DFT results

PBEsol predicts that LaLuV2O8 [I-4m2, no. 119] has a volume of 13.8 Å³ per atom.
r2SCAN predicts that NaVN2 [P4/nmm, no. 129] has a volume of 12.6 Å³ per atom.
PBE+D3(BJ) gives HgF2 [Fm-3m, no. 225] (uniaxial strain ε = -0.8% along [111]) a volume of 14.6 Å³ per atom. Experimentally, unstrained HgF2 (Fm-3m) has a volume of 14.17 Å³/atom (diffraction).
PBE gives YSc5Si4 [Amm2] a volume of 20.1 Å³ per atom.
AM05 predicts that AuCu2In [P-3m1, no. 164] has a volume of 15.8 Å³ per atom.
r2SCAN gives Nb2CSn MAX phase a volume of 15.9 Å³ per atom.
r2SCAN predicts that Si4P3H7 [R3, no. 146] has a volume of 16.6 Å³ per atom.
PBEsol predicts that NaLi2Sb [Fm-3m, no. 225] has a volume of 19.5 Å³ per atom.
PBEsol predicts that δ-TiN (pressure: 2.5 GPa) has a volume of 9.2 Å³ per atom. Experimentally, TiN (Fm-3m) at ambient pressure has a volume of 9.51 Å³/atom (diffraction).
PBEsol predicts that rock-salt SnAs (uniaxial strain ε = -1% along [001]) has a volume of 23.1 Å³ per atom.
PBE predicts that RbBiF4 [P4/mmm, no. 123] has a volume of 18.2 Å³ per atom.
PBE+D3 predicts that HgZn2Se3 [Immm, no. 71] has a volume of 20.6 Å³ per atom.
r2SCAN+U gives KSrWMoO6 [F-43m] a volume of 12.8 Å³ per atom.
MACE-MPA-0 (machine-learned potential) predicts that AlB2-type YB2 has a volume of 11.9 Å³ per atom. Experimentally, it has a volume of 12.12 Å³/atom (diffraction).
PET-OMAD-S (machine-learned potential) gives CdMgSe2 [R3m] a volume of 27.2 Å³ per atom.
r2SCAN predicts that Cu2MgS2 [P-3m1, no. 164] has a volume of 15.5 Å³ per atom.
r2SCAN predicts that KGeTe [Cmcm, no. 63] has a volume of 37.5 Å³ per atom.
r2SCAN+D3(BJ) gives Al4SbAs3 [I-42m, no. 121] a volume of 24.1 Å³ per atom.
r2SCAN gives FeCo3H [Pm-3m, no. 221] a volume of 9.2 Å³ per atom.
r2SCANh predicts that Pb2HfTiO6 [P4mm, no. 99] has a volume of 13.4 Å³ per atom.
PET-OMat-S (machine-learned potential) gives wurtzite InN [P63mc] (+2.4% biaxial strain in the (0001) plane) a volume of 16.6 Å³ per atom. Experiment gives unstrained InN (P63mc) a volume of 15.39 Å³/atom (diffraction).
PET-OMat-S (machine-learned potential) gives KScPb2O6 [Amm2, no. 38] (pressure: 12 GPa) a volume of 14.2 Å³ per atom.
r2SCAN+rVV10 predicts that Ta3Mo2C2N3 [Amm2, no. 38] has a volume of 10.6 Å³ per atom.
LDA predicts that L21 HfPd2Al has a volume of 15.6 Å³ per atom.